compound & space group & system & theory & remark & result & observed \\
\hline
germanium & - & -0.75% (001) biaxial strain & PW91 & - & strain energy per atom 1.058 meV atom⁻¹; mean in-plane stress σ$_∥$ (positive = tensile) -0.897 GPa & - \\
Ag2 Ba1 Te2 & Pnma & temperature: 600 & self-consistent phonons (a learned potential corrected by r²SCAN, on DFT's structure as the potential relaxed it when warm) & - & degree of anharmonicity σ at 600 K from SCPH with a machine-learned potential corrected to r2SCAN, neglecting zero-point vibrations 0.50 & - \\
Ac1 Pt1 Si1 & I4$_1$md & - & r2SCAN meta-GGA & - & theoretical density 10.47 g/cc; energy relative to competing phases -60 meV atom⁻¹; crystal binding energy relative to isolated atoms 5.80 eV/atom; DOS at the Fermi level 0.61 per eV per atom & - \\
ordered In$_{0.5}$Ga$_{1.5}$O$_3$ & R3 & - & HSE06 hybrid DFT & - & calculated E$_g$^dir 4.11 eV; theoretical density 6.76 g/cc; energy relative to competing phases 52 meV atom⁻¹ & In0.5Ga1.5O3 (alloy, monoclinic beta-Ga2O3 type (dominant), C2/m): band gap 4.55 eV (film) \\
monoclinic niobium ditelluride & - & - & r2SCAN meta-GGA & - & formation energy -0.54 eV/atom & - \\
Ga1 Ti1 & I4$_1$/amd & - & r2SCAN meta-GGA & - & theoretical density 6.18 g/cc; crystal binding energy relative to isolated atoms 4.25 eV/atom; DOS at the Fermi level 0.36 per eV per atom & - \\
KTP-type potassium vanadyl phosphate & - & - & r²SCAN+U & the magnetic order is undecided & maximum magnetic moment on an individual atom 0.77 μB; saturation magnetic polarisation J$_s$ 0.11 T & - \\
Fe1 Sb1 V1 & F-43m & constrained to the NbFeSb lattice & DFT-LDA & - & magnetization M 0.00 μB per atom & - \\
C1 Cd1 S3 & R-3c & - & DFT (PBE) & - & c$_{33}$ 48.86 GPa; c$_{44}$ 11.82 GPa; polycrystalline Poisson's ratio ν (Hill average) 0.347; polycrystalline longitudinal sound velocity 4.377 km/s; transverse sound velocity v$_t$ of the polycrystalline aggregate 2.119 km/s; Debye temperature from elastic constants 257.4 K & - \\
Bi1 O6 Rb1 Ti2 & R3m & - & r²SCAN, of the electrons alone, at long wavelengths & - & refractive index 2.380; Δn 0.301 & - \\
Bi1 Gd1 Pd2 & Fm-3m & - & DFT (PBE) & - & maximum magnetic moment on an individual atom 6.96 μB; saturation magnetic polarisation J$_s$ 0.00 T; abs((N_↑ − N_↓)/(N_↑ + N_↓)) at E$_F$ 0.0 %; FM stabilisation energy against the most favourable competing order -3 meV per magnetic atom & - \\
antiperovskite Ca$_3$NSb & - & +3.6% axial strain in the [001] direction & MACE-MPA-0 (machine-learned potential) & - & mean atomic volume 23.5 Å3/atom & unstrained Ca3NSb (Pm-3m): volume 22.87 Å³/atom (diffraction) \\
B4CN4 & Amm2 & - & DFT (PBE) & - & theoretical density 1.62 g/cc; energy relative to competing phases 112 meV atom⁻¹; crystal binding energy relative to isolated atoms 7.00 eV/atom & - \\
Br1 Co2 Na5 S4 & I4mm & - & r2SCAN meta-GGA & - & theoretical density 2.86 g/cc; energy relative to competing phases -4 meV atom⁻¹; crystal binding energy relative to isolated atoms 3.46 eV/atom & - \\
Al2 As3 Ga1 & I-4m2 & constrained to the GaAl$_2$P$_3$ lattice & DFT (PBEsol) & - & mean nearest-neighbour distance 2.364 Å; mean distance d$_{avg}$ of the 4 nearest atoms from the As site 2.365 Å & - \\
calcium metaborate(II) & - & - & r2SCAN meta-GGA & - & formation energy -2.94 eV/atom & CaB2O4 (Pbcn): formation enthalpy -2027.1 kJ/mol (298 K) \\
cesium tellurate & C2/m & - & r2SCAN meta-GGA & - & total (electronic + ionic) dielectric constant 6.9 & - \\
C6 Cl15 N3 & R3m & - & r²SCAN+D4 & - & formation energy -0.16 eV/atom & - \\
B1 strontium telluride & - & - & r²SCAN+rVV10 & - & theoretical density 4.83 g/cc; energy relative to competing phases -338 meV atom⁻¹; crystal binding energy relative to isolated atoms 4.26 eV/atom & density 4.83 g/cm³ (rock-salt), cohesive energy 165 kcal/mol \\
H2 Mo1 Ta2 & Imm2 & element: H & PBEsol, harmonic & - & PBEsol frequency of the lowest zone-center optical mode (imaginary given as negative) 116 cm-1; highest zone-centre vibrational frequency in PBEsol neglecting LO–TO splitting 1548 cm-1; min ω$_{ph}$(q) over cell-doubling q (PBEsol, < 0 if imaginary) 74 cm-1; most negative imaginary-mode wavenumber calculated with the PBEsol functional (0 if none) 0 cm-1; maximum lattice vibrational frequency at the PBEsol level 1551 cm-1; average phonon frequency (PBEsol) 616 cm-1 & - \\
Hf1 S1 Se1 & P3m1 & atomically thin sheet, 2-layer stack & DFT (PBE) & doubtful: it includes the strain energy of another functional's geometry & cleavage energy E$_{cl}$ -0.02 J/m2 & - \\
ordered AlP$_{0.5}$As$_{0.5}$ & R3m & -1% (0001) biaxial strain & DFT (PBEsol) & - & frequency of the lowest Γ-point optical mode (negative values denote imaginary frequencies) 84.21 cm-1; average high-frequency dielectric constant 8.869 & - \\
F9 Pd2 Pt1 Rb3 & P-3m1 & - & r2SCAN meta-GGA & - & theoretical density 5.73 g/cc; energy relative to competing phases 110 meV atom⁻¹; crystal binding energy relative to isolated atoms 3.64 eV/atom & - \\
Ti2NbAl5 & P4/mmm & - & RPBE & - & mean atomic volume 16.5 Å3/atom & - \\
Ti2PtAl & I4/mmm & - & EAM (force field) & doubtful: it relaxed to a cell whose proportions differ from the given one's by over 8%; without LO-TO splitting & highest optical phonon frequency at Γ 305 cm-1 & - \\
α-vanadium pentoxide & - & temperature: 300 & Boltzmann equation in PET-MAD, on a structure that the potential relaxed and DFT didn't & - & directionally averaged lattice contribution to the thermal conductivity at room temperature (MLFF + BTE) 5.82 W m-1 K-1; κ$_L$ along the highest-κ$_L$ direction (BTE, MLIP, 300 K) 9.67 W m-1 K-1; lattice thermal conductivity along the least conductive direction at room temperature (BTE, machine-learned potential) 2.19 W m-1 K-1; κ$_{ph}$ anisotropy ratio (max/min, 300 K, MLFF + BTE) 4.41; MLIP-BTE average κ$_{lat}$ at room temperature with no isotope scattering 5.84 W m-1 K-1; mean relative phonon linewidth at room temperature (BTE, machine-learning potential) 2.7 % & thermal conductivity 4.4 W/(m K) (298 K) \\
Bi2NiTiO6 & Pc & - & r2SCAN meta-GGA & - & maximum magnetic moment on an individual atom 1.59 μB; saturation magnetic polarisation J$_s$ 0.00 T; FM stabilisation energy against the most favourable competing order -64 meV per magnetic atom & - \\
tungsten dioxydibromide & Cc & - & HSE06 hybrid DFT & - & calculated E$_g$^dir 2.08 eV & - \\
cubic perovskite strontium stannate & - & - & r²SCANh & - & formation energy -2.45 eV/atom & - \\
H2 Li2 Pd1 Pt1 & Pmmm & - & r2SCAN meta-GGA & - & mean atomic volume 9.8 Å3/atom & - \\
SiHCl(CN)2 & - & - & VASP (PBE-MBD) & - & magnitude of the lattice energy 83.6 kJ/mol; molar vol. 78.0 cm³/mol & - \\
ordered Ga$_{0.5}$Al$_{0.5}$N & P4/mmm & -2.4% (001) biaxial strain & PET-OMat-S (machine-learned potential) & - & mean atomic volume 8.9 Å3/atom & - \\